Crystal; Space group; System; observed; Method; Calculated bandgap energy [eV]
monoclinic Ra2Ni(OH)6; P2_1/c, no. 14; -; -; r2SCAN+U; 4.14
Pd6PtGa; P4/mmm; -; -; r2SCAN; 0.00
hexagonal BaLiSi; P6_3/mmc, no. 194; on the lattice of BaZnSi; -; rMS-RPBEl; 0.00
CsUTiTe5; Pmma; -; -; HSE06; 0.00
orthorhombic Pd2Au5Al; Pbam, no. 55; -; -; r2SCAN; 0.00
monoclinic TeSe3O8; Pm, no. 6; +2% uniaxial strain along [010]; -; r2SCAN+D3(BJ); 3.72
TlHgAsS3; Cmce; -; -; HSE06; 2.07
B2 iron monosilicide; -; +1% biaxial strain in the (001) plane; unstrained FeSi (P213): band gap 0.06 eV (electrical transport); PBEsol; 0.00
monoclinic C12H10CoKN10; C2/c, no. 15; -; -; HSE06; 5.86
orthorhombic MgZn2SeTe2; Imm2, no. 44; +2.25% shear strain between [100] and [010]; -; HSE06; 2.53
cubic TaNb6Sb; Pm-3, no. 200; -; -; r2SCAN; 0.00
B4Se4Cl3F; Amm2; -; -; LDA; 1.55
rhombohedral PaTi6Sn4; R-3m, no. 166; -; -; r2SCAN; 0.00
orthorhombic CaNi2Si; Cmcm, no. 63; -; -; r2SCAN; 0.00
monoclinic BiO2 (bismuth tetroxide); C2/c, no. 15; -; optical gap 2.0 eV (at an unstated temperature); GW (G0W0 from r2SCAN); 2.53
triclinic Ba(OH)I·4H2O; P-1, no. 2; -; -; HSE06; 4.82
trigonal In2Al4As3P3; P3m1, no. 156; -0.75% biaxial strain in the (0001) plane; -; revPBE0; 2.15
rhombohedral Sc4Pd2AgIn; R-3m, no. 166; (10-10) face, 6.8 Å film; -; HSE06; 0.00
tetragonal Ca2Pd; I4/mcm, no. 140; -; -; r2SCAN; 0.00
orthorhombic Nb2TiMo3; Cmm2, no. 35; -; -; HSE06; 0.00
cubic Rb2BiNpO6; Fm-3m, no. 225; -; -; HSE06; 2.27
monoclinic AcVOSe2; C2/m, no. 12; -; -; HSE06; 0.68
hexagonal AuIrO2; P6_3/mmc, no. 194; -; -; HSE12s; 2.30
rhombohedral PbGeF6; R-3, no. 148; -; -; DD-r2SCANH with spin-orbit coupling; 8.79